Simulation summary

| Formula | Space group | Method | Result | experiment |
|---|---|---|---|---|
| Mg2Rh4Pt2B | I4/mmm | DFT (r2SCAN) | modulus of rigidity (G) 85.2 GPa; E 224 GPa; Poisson's coefficient ν 0.32; density 11.4 g/cm^3; hydrostatic bulk modulus 203 GPa; universal anisotropy index A^U 0.08 | - |
| ThSb | Fm-3m | r²SCAN+rVV10 | modulus of rigidity (G) 34.8 GPa; E 92.1 GPa; Poisson's coefficient ν 0.32; density 9.18 g/cm^3; hydrostatic bulk modulus 86.9 GPa; universal anisotropy index A^U 6.2 | bulk modulus = 84 GPa (high-pressure X-ray diffraction) |
| AlEr | Pbcm | DFT (r2SCAN) | modulus of rigidity (G) 49.5 GPa; E 121 GPa; Poisson's coefficient ν 0.22; density 7.13 g/cm^3; hydrostatic bulk modulus 71.0 GPa; universal anisotropy index A^U 0.15 | density = 7.082 g/cm³ (X-ray density) |
| InY2La3 | P-1 | DFT (r2SCAN) | modulus of rigidity (G) 17.9 GPa; E 46.2 GPa; Poisson's coefficient ν 0.29; density 6.02 g/cm^3; hydrostatic bulk modulus 36.1 GPa; universal anisotropy index A^U 0.43 | - |
| NiCuAsO4 | Cmcm | r²SCAN+U | modulus of rigidity (G) 54 GPa; E 144 GPa | - |
| InSr2N | Cmcm | r²SCAN+rVV10 | modulus of rigidity (G) 26.3 GPa; E 64.9 GPa; Poisson's coefficient ν 0.24; density 4.92 g/cm^3; hydrostatic bulk modulus 40.2 GPa; universal anisotropy index A^U 0.33 | - |
| ZnCdTe2 | I-42d | r²SCAN+rVV10 | modulus of rigidity (G) 19 GPa; E 49 GPa | - |
| MnLaSrO4 | I4mm | r²SCAN+U | modulus of rigidity (G) 70.0 GPa; E 181 GPa; Poisson's coefficient ν 0.30; density 6.07 g/cm^3; hydrostatic bulk modulus 147 GPa; universal anisotropy index A^U 0.51 | - |
| IrNi4Sc5 | P4/mmm | DFT (r2SCAN) | modulus of rigidity (G) 54.7 GPa; E 143 GPa; Poisson's coefficient ν 0.31; density 6.85 g/cm^3; hydrostatic bulk modulus 127 GPa; universal anisotropy index A^U 0.01 | - |
| TiWCl6 | P-31m | r²SCAN+U+rVV10 | modulus of rigidity (G) 8 GPa; E 20 GPa | - |
| Ir4La9RbO24 | I4/m | DFT (r2SCAN) | modulus of rigidity (G) 54.1 GPa; E 142 GPa; Poisson's coefficient ν 0.32; density 7.70 g/cm^3; hydrostatic bulk modulus 124 GPa; universal anisotropy index A^U 0.33 | - |
| Zr2RhIr | Cmcm | DFT (r2SCAN) | modulus of rigidity (G) 62.9 GPa; E 169 GPa; Poisson's coefficient ν 0.35; density 10.9 g/cm^3; hydrostatic bulk modulus 185 GPa; universal anisotropy index A^U 0.48 | - |